Simulation summary

According to r2SCAN+U, NpInCdBr<sub>6</sub> (space group P-31c) has a per-atom electron population of the occupied Np(5f) states of 4.2, a centroid of the occupied Np 5f PDOS (E<sub>VBM</sub> = 0) of -0.41 eV, a per-atom electron population of the occupied Br(4p) states of 5.4 and a centroid of the occupied Br 4p PDOS (E<sub>VBM</sub> = 0) of -2.44 eV.
At the r2SCAN+U level, LiMnF4 (space group P21/c) shows an electron effective mass m* of 7.30 m0.
At the r²SCAN level, tetragonal sodium aluminum hydride shows a vibrational contribution to the free energy at 50 K of 139 meV/atom, a vibrational contribution to the free energy at 100 K of 138 meV/atom, a vibrational contribution to the free energy at 200 K of 131 meV/atom, a vibrational contribution to the free energy at 298 K of 119 meV/atom, a vibrational contribution to the free energy at 600 K of 57 meV/atom and a vibrational contribution to the free energy at 1000 K of -69 meV/atom.
According to HSE06, Y<sub>2</sub>LaO<sub>4</sub> (space group Cmcm) ((001) in-plane biaxial strain of +0.75%) has an atomic volume of 14.8 Å^3/atom.
At the r²SCAN level, In<sub>2</sub>LaSr (space group Pmmm) shows a minimum In–In interatomic distance of 3.38 Å, a closest La–In contact distance of 3.42 Å and a closest Sr–In contact distance of 3.60 Å.
According to LDA, a neutral missing Cd atom (VCd) (next to 2 S and 2 Se) in Zn<sub>4</sub>Cd<sub>2</sub>S<sub>3</sub>Se<sub>3</sub> (space group Pmm2) (24 atoms per supercell, pure elements as reference) (remark: doubtful: it includes the strain energy of another functional's geometry) has a defect formation energy of 3.61 eV.
According to SevenNet-l3i5 (machine-learned potential), Ni<sub>4</sub>BP (space group P4/mmm) has an elastic tensor component C<sub>44</sub> of 43.78 GPa, a VRH Poisson's ratio of 0.355, a speed of sound (longitudinal, polycrystalline) of 6.132 km s⁻¹, a transverse acoustic velocity v<sub>T</sub> in polycrystalline form of 2.903 km s⁻¹ and a Debye temperature from elastic constants of 443.2 K.
At the r²SCAN level, K as an interstitial at the interface of SiO2 on 4H-SiC(0001) (0.58×10¹⁴ per cm²) (remark: an idealized interface; this method failed its lab check) shows an impurity segregation energy at the interface with respect to the 4H-SiC bulk of -12.65 eV and an upward shift of the SiO<sub>2</sub> band edges relative to those of SiC caused by the dopant of -1.27 eV.
According to r2SCAN+rVV10 shifted to the HSE06 gap, silicon tetrafluoride (space group I-43m) has a direct absorption onset at α = 10 μm⁻¹ of 11.40 eV, a direct contribution to the absorption coefficient at 589 nm of 0.00 per μm and a limiting efficiency of a 0.5-micrometre-thick solar cell based on the direct absorption spectrum of 0.0 %.
According to HSE06, LaIrPdP2 (space group P4/nmm) has a calculated band gap of 0.00 eV.
According to r2SCAN+rVV10, PuCl<sub>2</sub>F<sub>2</sub> (space group Cmmm) has a plutonium site moment of 3.42 μ_B, a chlorine site moment of -0.04 μ_B and a fluorine site moment of -0.04 μ_B.
At the r2SCAN+rVV10 level, La<sub>2</sub>Y<sub>2</sub>CBi<sub>2</sub> (space group I4/mmm) shows an imaginary part of the interband dielectric function at 0.5 eV of 38, an imaginary part of the interband dielectric function at 0.75 eV of 18, an imaginary part of the interband dielectric function at 1 eV of 11, an imaginary part of the interband dielectric function at 1.25 eV of 8.9, an imaginary part of the interband dielectric function at 1.5 eV of 7.4 and an imaginary part of the interband dielectric function at 2 eV of 8.0.
At the r²SCAN level, hexagonal PbPt shows a minimum Pt–Pt interatomic distance of 2.76 Å and a closest Pt–Pb contact distance of 2.85 Å.
According to r2SCAN+U, MnCr2VO8 (space group Cmmm) has a magnetic moment of 0.17 μ_B/atom.
According to RPA+ on HSE06's orbitals, interstitial W (W<sub>i</sub>) diffusion in α-quartz germania (2+ charge state) (remark: r2SCAN's barrier changed by +0.51 eV from the smaller supercell to the larger, so it may not be converged in the cell's size; In r2SCAN a form with the displaced host atom further from the guest, or the host further rearranged, lies up to 0.1 eV below the lowest compact form; this method missed its lab check) has an E<sub>mig</sub> for diffusion along [0 0 1] of 1.55 eV.
At the DD-RSH-CAM level, Ru on Cd's site in zinc-blende CdTe (space group F-43m) shows a 300 K emission peak width (FWHM) for capture of a VBM hole by the -1 charge state of 0.26 eV.
Measurements on CdO (Fm-3m) at ambient pressure find a volume of 12.95 Å³/atom (diffraction). According to r²SCAN, CdO (space group Pm-3m) (at 6 GPa) has an atomic volume of 11.8 Å^3/atom.
According to r²SCAN, GaYSi (space group P3m1) has an atomic volume of 19.7 Å^3/atom.
According to HSE06+BSE, C<sub>5</sub>N<sub>4</sub> (space group R3c) ((11-20) in-plane biaxial strain of +1%) has an E<sub>b</sub>^exc of the direct-exciton ground state of 3.358 eV, an E<sub>X</sub> (lowest bright state) of 5.454 eV, a strong-absorption onset (α = 10 μm⁻¹) of 5.326 eV, a R(589 nm) of 6.096 % and a n(589 nm) of 1.656.
According to r²SCAN, Ba<sub>4</sub>N<sub>2</sub>HI (space group R-3m) has a softest optical mode frequency at q = 0 (negative if unstable) of 24.64 1/cm, a direction-averaged optical dielectric constant of 5.684 and a mean long-wavelength refractive index of 2.384.
At the HSE06 level, ordered Hf<sub>0.5</sub>Ti<sub>0.5</sub>O<sub>2</sub> (space group Cmmm) shows a Debye temperature from elastic constants of 607.4 K.
According to r²SCAN, Zn<sub>3</sub>Rh<sub>2</sub>Li (space group Cmmm) has a reflectance (λ = 450 nm) of 47 %, a reflectance (λ = 550 nm) of 55 %, a reflectance (λ = 633 nm) of 57 % and a reflectance (λ = 650 nm) of 58 %.
According to r2SCAN+U, Fe<sub>4</sub>La<sub>3</sub>CaO<sub>12</sub> (space group Pm) has an atomic volume of 11.9 Å^3/atom.
According to r²SCAN, CuHf (space group P4mm) has an electron population outside the atomic regions per formula unit of 0.09.
At the LDA level, Sn<sub>3</sub>Y<sub>4</sub> (space group I-43d) shows a density of states within about 0.4 eV of the Fermi energy of 0.543 states/eV per atom.
At the r²SCAN level, Mo<sub>8</sub>W<sub>3</sub>Ta (space group Immm) shows a calculated E<sub>gap</sub> with SO coupling of 0.00 eV.
At the a learned potential, on a structure that the potential relaxed and DFT didn't level, PtMo<sub>5</sub>Ta<sub>6</sub> (space group P4/mmm) shows a volume after relaxation with a machine-learning interatomic potential instead of DFT of 16.56 Å^3/atom, a formation energy from a machine-learning potential on its own relaxed structure without DFT relaxation of -0.253 eV atom⁻¹ and a ML-potential decomposition energy (negative if stable, structure relaxed by the potential and not by DFT) of 41 meV/atom.
According to HSE06 + spin-orbit coupling, valence-band holes in ordered GaSb<sub>0.25</sub>As<sub>0.75</sub> (space group P-43m) has a Seebeck coefficient S at T = 300 K and doping concentration 1e+18 cm⁻³ of 414 uV/K, a Seebeck coefficient S at T = 300 K and doping concentration 1e+19 cm⁻³ of 224 uV/K, a Seebeck coefficient S at T = 300 K and doping concentration 1e+20 cm⁻³ of 81 uV/K and a Seebeck coefficient S at T = 300 K and doping concentration 1e+21 cm⁻³ of 30 uV/K.
According to PET-OMAD-S+D3(BJ) (machine-learned potential), BaGeAs<sub>2</sub>O<sub>8</sub> (space group C2/m) ((001) in-plane biaxial strain of -1.6%) has an atomic volume of 13.4 Å^3/atom.
At the PBEsol level, AlIrFeHf (space group F-43m) (at the lattice parameters of HfFeIrIn) (remark: doubtful) shows a softest optical mode frequency at q = 0 (negative if unstable) of 153.0 1/cm.
According to r²SCAN, Pd<sub>4</sub>MoNb (space group Pmmm) has a real part of the dielectric constant at a wavelength of 633 nm of 2.3 and an imaginary relative permittivity (2nk) at 633 nm of 27.
At the r²SCAN level, Cr<sub>3</sub>CP (space group Cmcm) shows a magnetic moment of 0.00 μ_B/atom.